Simulation summary

NaBiS2 (C2)
functional: HSE06+D3
computed least direct gap: 1.37 eV
density: 5.47 g/cm³
experiment: NaBiS2 (alloy, Fm-3m): band gap 1.4 eV (nanostructure, optical absorption)

Br1 F1 Hg4 O2 (P-1, #2)
functional: DFT-HSE06
computed least direct gap: 2.66 eV

Pt1 Ta1 Tl1 (F-43m, #216)
functional: DFT-HSE06
computed least direct gap: 1.44 eV

Ag2 Ba1 F8 (I422, #97)
functional: DFT-HSE06
computed least direct gap: 3.88 eV

CsIn2VS4 (I-42m)
functional: DFT-PBE
computed least direct gap: 1.69 eV

Br1 I1 Sn1 (Pnma, #62)
functional: DFT-HSE06
computed least direct gap: 2.98 eV

Cs2 N8 (Imm2, #44)
functional: DFT-HSE06
computed least direct gap: 4.63 eV
density: 3.07 g/cm³
energy above competing phases: 60 meV/atom

Cl5 O7 Ta4 (Pmmm, #47)
functional: DFT-HSE06
computed least direct gap: 1.80 eV

I6 Mg2 Pb1 (P-3m1, #164)
functional: r²SCAN+rVV10
computed least direct gap: 3.24 eV

Br4 P2 Pd1 (Immm, #71)
functional: rev-vdW-DF2
computed least direct gap: 0.86 eV

Li1 Nb1 O6 W1 (R3, #146)
functional: DFT-HSE06
computed least direct gap: 4.49 eV
computed band gap with spin-orbit coupling: 4.33 eV

Ba1 Se2 Zn1 (Cmc2_1, #36)
functional: DFT-r2SCAN
computed least direct gap: 2.02 eV

BaNd2MnS5 (I4/mcm)
functional: DFT-HSE06
remark: 4f levels left out
computed least direct gap: 2.08 eV

Li3 O12 Sc3 Te2 (P1, #1)
functional: DFT-HSE06
computed least direct gap: 5.58 eV

Bi1 Rh1 Te1 (P2_13, #198)
functional: DFT-HSE06
computed least direct gap: 0.63 eV

Hf1 O2 Se2 Zr1 (R3m, #160)
functional: DFT-HSE06
computed least direct gap: 2.49 eV

Ag1 I1 P8 (P-1, #2)
functional: DFT-HSE06
computed least direct gap: 1.41 eV
computed band gap with spin-orbit coupling: 1.39 eV

Cl4 Hf1 Hg1 (C2/c, #15)
functional: DFT-HSE06
computed least direct gap: 2.19 eV

YCuW2O8 (P-1)
functional: DFT-HSE06
computed least direct gap: 2.75 eV
computed band gap with spin-orbit coupling: 2.55 eV
density: 6.90 g/cm³
energy above competing phases: 43 meV/atom

Ga1 K1 Se6 Sn2 (P1, #1)
functional: DFT-HSE06
computed least direct gap: 2.03 eV

SrMg2Hf3N6 (C2/m)
functional: DFT-r2SCAN
computed least direct gap: 1.70 eV

Fe1 K1 Na1 O5 P1 (P2_1/m, #11)
functional: DFT-HSE06
computed least direct gap: 4.45 eV
density: 2.60 g/cm³

Al1 As1 In2 Te3 (Pm, #6)
functional: DFT-HSE06
computed least direct gap: 0.48 eV
density: 5.23 g/cm³
energy above competing phases: 34 meV/atom

Bi1 I2 Li1 O1 (P4/nmm, #129)
functional: DFT-HSE06
computed least direct gap: 1.96 eV